First-principles data

HSE06 predicts that iridium(III) sulfate (Ir2(SO4)3) [Ia-3d] has a magnetic moment of 0.00 Bohr magnetons per atom. r2SCAN gives MgHf3Co8 [P3m1] a magnetic moment of 0.84 Bohr magnetons per atom. HSE06 predicts that vanadium disulfide (VS2) [Pa-3] (uudd state) has a magnetic moment of 0.00 Bohr magnetons per atom. r²SCAN+D3(BJ) gives C4H10Br2CuN10 [P-1] a magnetic moment of 0.04 Bohr magnetons per atom. r²SCAN+rVV10 gives Na3EuI6 [C2] a magnetic moment of 0.00 Bohr magnetons per atom. r2SCAN predicts that V2CrSi [P4_2/mmc] has a magnetic moment of 0.00 Bohr magnetons per atom. r2SCAN predicts that GaMo2O6 [P4_2/mnm] has a magnetic moment of 0.00 Bohr magnetons per atom. HSE06 gives triiron silicide (Fe3Si) [Fm-3m] (uniaxial ε_[001] = +2.4%, ε⊥ = 0) a magnetic moment of 2.08 Bohr magnetons per atom. In the lab, unstrained Fe3Si (Fm-3m) shows a saturation moment per atom of 1.2 μB (saturation magnetization). HSE06 predicts that TaPtAl [Cmcm] has a magnetic moment of 0.00 Bohr magnetons per atom. r2SCAN gives NaCuAlF6 [P-31c] a magnetic moment of 0.11 Bohr magnetons per atom. r²SCAN+rVV10 gives Th3Sb4 [I-43d] a magnetic moment of 0.00 Bohr magnetons per atom. r²SCAN+rVV10 gives CuNpCl5 [C2/c] a magnetic moment of 0.43 Bohr magnetons per atom. PBEsol predicts that RbIrPO6 [P312] has a magnetic moment of 0.12 Bohr magnetons per atom. PBEsol gives Ni2SnO4 [Fd-3m] (remark: not the ground state) a magnetic moment of 0.57 Bohr magnetons per atom. r²SCAN+rVV10 predicts that silica (SiO2) [I222] has a magnetic moment of 0.00 Bohr magnetons per atom. r2SCAN gives La4O4Se3 [Amm2] a magnetic moment of 0.00 Bohr magnetons per atom. r²SCAN+rVV10 predicts that LiZn8GaSe2S8 [P2_1] has a magnetic moment of 0.00 Bohr magnetons per atom. r2SCAN predicts that Ba2Ni5Ge4 [C2/m] has a magnetic moment of 0.00 Bohr magnetons per atom. r²SCAN+rVV10 gives Rb2CoCrS4 [Fddd] a magnetic moment of 0.12 Bohr magnetons per atom. HSE06 predicts that Cd15PbGe8Si8P32 [P-4] has a magnetic moment of 0.00 Bohr magnetons per atom. r2SCAN predicts that Ti3TaSn2 [Cmmm] has a magnetic moment of 0.14 Bohr magnetons per atom. r2SCAN predicts that Sr2Ca2As2O [I4/mmm] has a magnetic moment of 0.00 Bohr magnetons per atom. r2SCAN gives La2Pd15Au2 [R-3m] a magnetic moment of 0.00 Bohr magnetons per atom. r²SCAN+U gives Ca2CeMoO6 [P2_1/c] a magnetic moment of 0.20 Bohr magnetons per atom.